{"formula": "Nb5 Pt1", "sg": "Cmmm", "xc": "PBEsol+DMFT", "electronic specific heat coefficient Cel/T [mJ/(mol K²)]": 10.884}
{"formula": "Rh1 Ta1", "sg": "P4/mmm", "xc": "PBEsol+DMFT", "electronic specific heat coefficient Cel/T [mJ/(mol K²)]": 3.592}
{"formula": "HfCo2P2", "sg": "I4/mmm", "xc": "PBEsol+DMFT", "electronic specific heat coefficient Cel/T [mJ/(mol K²)]": 16.080}
{"formula": "NbW2Ge2Si4", "sg": "Fmm2", "case": "-2.25% uniaxial strain along [010]", "xc": "PBEsol+DMFT", "electronic specific heat coefficient Cel/T [mJ/(mol K²)]": 6.165}
{"formula": "Ag1 Ru1", "sg": "P4/mmm", "xc": "PBEsol+DMFT", "electronic specific heat coefficient Cel/T [mJ/(mol K²)]": 8.982}
{"formula": "Cr1 La1 O4", "sg": "C2/c", "xc": "PBEsol+DMFT", "electronic specific heat coefficient Cel/T [mJ/(mol K²)]": 36.084}
{"formula": "MoNi3", "sg": "Pmmn", "xc": "PBEsol+DMFT", "electronic specific heat coefficient Cel/T [mJ/(mol K²)]": 10.232}
{"formula": "alpha-Cr", "case": "+6.75% shear strain between [001] and [110]", "xc": "PBEsol+DMFT", "electronic specific heat coefficient Cel/T [mJ/(mol K²)]": 1.891, "lab value": "unstrained Cr (bcc, Im-3m): Sommerfeld coefficient 1.4 mJ/(mol K²)"}
{"formula": "Al1 Co1 Cu1", "sg": "I4mm", "xc": "PBEsol+DMFT", "electronic specific heat coefficient Cel/T [mJ/(mol K²)]": 4.044}
{"formula": "Co2 Ga1 Hf2 Pt2 Zn1", "sg": "P-4m2", "case": "at 4.5 GPa", "xc": "PBEsol+DMFT", "electronic specific heat coefficient Cel/T [mJ/(mol K²)]": 44.984}
{"formula": "Co1 Pb1 S2", "sg": "P4/nmm", "case": "on the lattice of BaCoS2", "xc": "PBEsol+DMFT", "electronic specific heat coefficient Cel/T [mJ/(mol K²)]": 36.684}
{"formula": "As2 Hf1 Mn2", "sg": "I4/mmm", "xc": "PBEsol+DMFT", "electronic specific heat coefficient Cel/T [mJ/(mol K²)]": 13.680}
{"formula": "Au1 C2 Nb4 Si1", "sg": "P-6m2", "xc": "PBEsol+DMFT", "electronic specific heat coefficient Cel/T [mJ/(mol K²)]": 11.544}
{"formula": "Ag3 Au2 Ni4", "sg": "C2/m", "xc": "PBEsol+DMFT", "electronic specific heat coefficient Cel/T [mJ/(mol K²)]": 50.841}
{"formula": "Co3 Ni1", "sg": "R-3m", "case": "+1.5% biaxial strain in the (0001) plane", "xc": "PBEsol+DMFT", "electronic specific heat coefficient Cel/T [mJ/(mol K²)]": 59.12}
{"formula": "C2 Fe1 Sc2(001) slab", "sg": "C2/m", "case": "10.8 Å film", "xc": "PBEsol+DMFT", "electronic specific heat coefficient Cel/T [mJ/(mol K²)]": 22.005}
{"formula": "Fe1 Os1 Se6 Sr1", "sg": "P-31m", "xc": "PBEsol+DMFT", "remark": "not the ground state", "electronic specific heat coefficient Cel/T [mJ/(mol K²)]": 36.441}
{"formula": "Al3 Nb1 Ti2", "sg": "P-3m1", "xc": "PBEsol+DMFT", "electronic specific heat coefficient Cel/T [mJ/(mol K²)]": 8.442}
{"formula": "FeCu4CoAl6", "sg": "Amm2", "xc": "PBEsol+DMFT", "electronic specific heat coefficient Cel/T [mJ/(mol K²)]": 18.54}
{"formula": "BaFeMnP2", "sg": "I-4m2", "xc": "PBEsol+DMFT", "electronic specific heat coefficient Cel/T [mJ/(mol K²)]": 19.360}
{"formula": "Ni2 P1", "sg": "I4/mcm", "case": "at 8 GPa", "xc": "PBEsol+DMFT", "electronic specific heat coefficient Cel/T [mJ/(mol K²)]": 5.418}
{"formula": "Ge2 Hf3 Ni3 Si1", "sg": "P-62m", "xc": "PBEsol+DMFT", "electronic specific heat coefficient Cel/T [mJ/(mol K²)]": 11.538}
{"formula": "C2 Co1 Lu1", "sg": "Amm2", "case": "+2.25% shear strain between [001] and [010]", "xc": "PBEsol+DMFT", "electronic specific heat coefficient Cel/T [mJ/(mol K²)]": 4.904, "lab value": "C2 Co1 Lu1 (Amm2): Sommerfeld coefficient 5.92 mJ/(mol K²) (from 1.7 to 7.7 K, from the heat capacity, on a single crystal)"}
{"formula": "Mo1 Pd2", "sg": "Cmcm", "xc": "PBEsol+DMFT", "electronic specific heat coefficient Cel/T [mJ/(mol K²)]": 4.572}